The ionization potential of the fluorine atom is 1681 kJ/mol. The measured ionization potential of neon is 2081 kJ/mol. The ionization potential of the sodium atom is 496 kJ/mol. In the gas phase, magnesium has an ionization potential of 738 kJ/mol as a free atom. Aluminum's ionization potential is 578 kJ/mol. The element silicon has an ionization potential of 787 kJ/mol.